Computed values

When amorphous zirconium titanium oxide (Zr0.64Ti0.36O2) is calculated with r2SCAN (remark: a learned potential made the glass), the DC dielectric constant is 25.9.
We ran r2SCAN on marcasite-type nickel diselenide and found that its single-crystal elastic constant C44 is 41.8 GPa, its single-crystal elastic constant C55 is 39.6 GPa and its single-crystal elastic constant C66 is 60.8 GPa.
We ran r2SCAN on HfInCuSe3 [Cmcm] and found that its mean Cu Bader volume is 13.3 Å3, its mean In Bader volume is 26.8 Å3, its mean Hf Bader volume is 13.3 Å3 and its mean Se Bader volume is 28.8 Å3.
When Si-site Ti next to a N-site vacancy in β-silicon nitride is calculated with HSE06, the binding energy Eb (Fermi energy at the valence band edge, energy released on pairing) is 0.53 eV, the binding energy Eb (Fermi energy at mid-gap, energy released on pairing) is 2.03 eV, the binding energy Eb (Fermi energy at the conduction band edge, energy released on pairing) is 0.56 eV and the binding energy Eb (neutral defects, energy released on pairing) is 1.98 eV.
When OsSb2 (osmium diantimonide) [Pnnm] is calculated with r2SCAN, the calculated direct gap Eg^dir is 0.95 eV and the calculated Eg^SOC is 0.57 eV. As measured, it has an optical gap of 0.21 eV (at 298 K, by diffuse reflectance).
We ran r2SCAN on Ga6ZnSc [Cmmm] and found that its real part of the dielectric constant at a wavelength of 633 nm is -30 and its imaginary relative permittivity (2nk) at 633 nm is 35.
We ran r²SCAN+rVV10 on ZrLiRbF6 [P312] (remark: doubtful) and found that its harmonic mean of the directional hole effective masses is 5.790 m_0.
When DyGaO3 (dysprosium orthogallate) [Pnma] is calculated with r2SCAN, the average on-site force constant of Dy is 242 N/m, the average on-site force constant of Ga is 279 N/m and the average on-site force constant of O is 200 N/m.
When CdPt2Rb2 [R-3m] is calculated with r²SCAN+rVV10, the mean atomic volume is 39 Å³ per atom.
When the (0001) surface of RbK2TbV2O8 [P-3m1] is calculated with band alignment in G0W0 (on r²SCAN's bands) (remark: 4f levels left out), the G0W0 ionization potential of the most stable surface is 7.57 eV and the G0W0 electron affinity of the most stable surface is 1.56 eV.
When interstitial H in Cu2MgSiS4 [I-42m] is calculated with HSE06, the transition level (-/+) above Ev is 1.27 eV and the transition level (-/+) below Ec is 1.71 eV.
When AuSiP [R3m] is calculated with HSE06 + spin-orbit coupling, the σaa/τ at zero doping and T = 900 K is 0.0097 ×10¹⁸ per Ω m s and the σc/τ (undoped, 900 K) is 0.011 ×10¹⁸ per Ω m s.
When CuHg2AlSe4 [I-4] is calculated with HSE06 + spin-orbit coupling, the Sa (undoped, 600 K) is -527 uV/K, the Sa (undoped, 900 K) is -341 uV/K, the Seebeck tensor component Scc at 600 K without doping is -507 uV/K and the Seebeck tensor component Scc at 900 K without doping is -327 uV/K.
We ran r2SCAN on SnNi8Sc3 [R3m] and found that its free-carrier plasma energy without interband screening is 2.71 eV, its smallest eigenvalue of the unscreened plasma frequency tensor is 2.44 eV, its lowest volume plasmon energy Ep is 13.59 eV, its localized surface plasmon resonance quality factor −ε1/ε2 at 633 nm is 0.23, its percentage of solar radiation absorbed by an opaque slab is 38 % and its visible light transmittance of a 10 nm film is 21 %.
When the (001) surface plane of IrY2 [Pnma] is calculated with RPBE, the DFT (RPBE) adsorption energy for N* is -1.25 eV.
We ran r2SCAN on GaPtRhHf [I-4m2] and found that its shortest Hf–Pt bond length is 2.78 angstrom, its shortest Hf–Rh bond length is 2.78 angstrom and its shortest Rh–Ga bond length is 2.78 angstrom.